Q: What does r²SCAN+rVV10 give for Cs2In2Bi2O (C2/m)?
A: The mean Bader charge (Cs) is 0.73 e, the mean Bader charge (In) is 0.69 e, the mean Bader charge (Bi) is -0.75 e and the mean Bader charge (O) is -1.33 e.

Task: estimate the HSE06 + spin-orbit coupling result for electrons in strontium arsenide (Sr3As4) (Fdd2, No. 43).
Answer: Seebeck coefficient at 300 K (doping 1e+18 per cm³) -415 μV/K, Seebeck coefficient at 300 K (doping 1e+19 per cm³) -245 μV/K, Seebeck coefficient at 300 K (doping 1e+20 per cm³) -142 μV/K and Seebeck coefficient at 300 K (doping 1e+21 per cm³) -40 μV/K

Task: estimate the r2SCAN result for scandium gallium oxide (ScGaO3) (C2/c, No. 15).
Answer: formation energy -2.97 eV per atom

Task: estimate the HSE06 + spin-orbit coupling result for holes in Cs2LiY(BH4)6 (Fm-3, No. 202).
Answer: Seebeck coefficient at 300 K (doping 1e+18 per cm³) 672 μV/K, Seebeck coefficient at 300 K (doping 1e+19 per cm³) 474 μV/K, Seebeck coefficient at 300 K (doping 1e+20 per cm³) 280 μV/K and Seebeck coefficient at 300 K (doping 1e+21 per cm³) 112 μV/K

Task: estimate the r2SCAN result for Ca5Ge2As (I4/mcm, No. 140).
Answer: quadrupole coupling size (As) 11.7 MHz and highest NQR line (As) 5.86 MHz

Task: estimate the r2SCAN result for YRhPtSi2 (P4/nmm).
Answer: shear modulus 75.0 GPa, Young's modulus 196 GPa, Poisson ratio 0.31, density 8.79 g/cm³, hydrostatic bulk modulus 171 GPa and universal anisotropy index 0.10

Q: What does r²SCAN+U give for rhombohedral gadolinium chromium borate?
A: The Curie temperature is 22 K, the mean field temperature is 27 K, the Curie Weiss temperature is 18 K, the magnon bandwidth is 8.2 meV, the spin wave stiffness is 13 meV Å² and the exchange stiffness is 0.43 pJ/m.

Q: What does r2SCAN give for YScAsSe (R3m, No. 160)?
A: The field gradient Vzz (As) is 0.66 ×10²¹ V/m², the field gradient's asymmetry (As) is 0.00, the quadrupole coupling size (As) is 4.93 MHz, the highest NQR line (As) is 2.47 MHz, the field gradient Vzz (Se) is 0.55 ×10²¹ V/m² and the field gradient's asymmetry (Se) is 0.00.

Q: What does r2SCAN give for Sn3O4 (tritin tetraoxide) (P42/mbc, No. 135) (evaluated at temperature T = 600 K)?
A: The cubic forces at classical thermal displacements percent of harmonic is 24, the four phonon percent of heat carrying phonons scattering is 13 and the tunnelling percent of conductivity is 13.

Task: estimate the r²SCAN+U+rVV10 result for rubidium sodium cobalt bromide (Rb3NaCo2Br8) (P-3m1, No. 164).
Answer: electron density of states mass 8.5 m_e, effective density of conduction states at 300 K 6.3e+20 per cm³, distance to the next conduction band of its spin 0.05 eV, hole mass 13 m_e, hole density of states mass 10 m_e and effective density of valence states at 300 K 8.3e+20 per cm³

Task: estimate the r2SCAN result for intermetallic Sc2AuAl3 (R-3m, No. 166).
Answer: net spin moment (with spin-orbit coupling) 0.12 μB per formula unit

Task: estimate the r2SCAN result for the (0 0 1) face of scandium chromium iridium oxide (Sc2CrIrO8) (Cmmm, No. 65) (top layer a half layer of CrO2, then ScO2).
Answer: moment within spheres of topmost atoms (Cr) 0.79 μB

Q: What does r2SCAN give for intermetallic IrBe (P-6m2, No. 187)?
A: The bulk modulus is 254 GPa.

Task: estimate the HSE06 result for NiMoO4·H2O (C2/c, No. 15).
Answer: sizes of the largest moments within atomic spheres (Ni) 1.71 μB

Q: What does r2SCAN give for intermetallic MnCo2Ru (P4/mmm, No. 123)?
A: The colour CIELAB (L*) is 86, the colour CIELAB (a*) is -1, the colour CIELAB (b*) is 0.00 and the colour CIELAB (C*) is 1.

Task: estimate the MS2 result for the Ag_Ge defect (next to 6 Pd and 3 Ti) in titanium palladium germanide (TiPdGe) (P-62m, No. 189) (substitution level 1/9) (remark: doubtful: it includes the strain energy of another functional's geometry).
Answer: substitution energy 2.31 eV

Task: estimate the r2SCAN result for intermetallic Mg3Ga8 (Immm, No. 71).
Answer: reflectance (450 nm) 69 %, reflectance (550 nm) 64 %, reflectance (633 nm) 63 % and reflectance (650 nm) 63 %

Q: What does HSE06 give for Cu2TlBSe4 (I-4, No. 82)?
A: The electron effective mass is 0.11 electron masses.

Q: What does PBEsol give for CuInSe2 (copper indium selenide) (P3m1, No. 156)?
A: The elastic Debye temperature is 207.5 K.
In experiments on CuInSe2 (I-42d), the Debye temperature is 222 K (calorimetric, low-temperature heat capacity).

Q: What does r²SCAN+rVV10 give for amorphous Nb62Ti20Al11Si7 oxide (remark: a learned potential made the glass)?
A: The Cahill-Pohl minimum thermal conductivity at 300 K is 0.95 W/(m K), the Cahill-Pohl minimum thermal conductivity at high temperature is 1.1 W/(m K), the longitudinal speed of sound is 5.13 km/s and the transverse speed of sound is 2.86 km/s.

Task: estimate the LDA result for palladium tantalum fluoride (PdTaF6) (Fm-3m, No. 225).
Answer: calculated band gap 0.00 eV

Q: What does r2SCAN give for ordered ZnSe0.8S0.2 (R3m, No. 160)?
A: The electron Frohlich coupling is 0.413, the electron polaron binding is 14 meV, the electron polaron mass is 0.15 m_e, the hole Frohlich coupling is 0.898, the hole polaron binding is 30 meV and the mean longitudinal polar phonon is 33 meV.

Q: What does r2SCAN give for intermetallic LuNiGa2 (Cmcm, No. 63)?
A: The quadrupole coupling size (Ni) is 12.2 MHz, the highest NQR line (Ni) is 6.34 MHz, the field gradient Vzz (Ga) is 5.95 ×10²¹ V/m², the field gradient's asymmetry (Ga) is 0.07, the quadrupole coupling size (Ga) is 24.6 MHz and the highest NQR line (Ga) is 12.3 MHz.

Q: What does PBEsol give for LuTaN2O (Fmm2, No. 42) (remark: doubtful)?
A: The hole mass (harmonic mean over directions) is 0.496 m_e.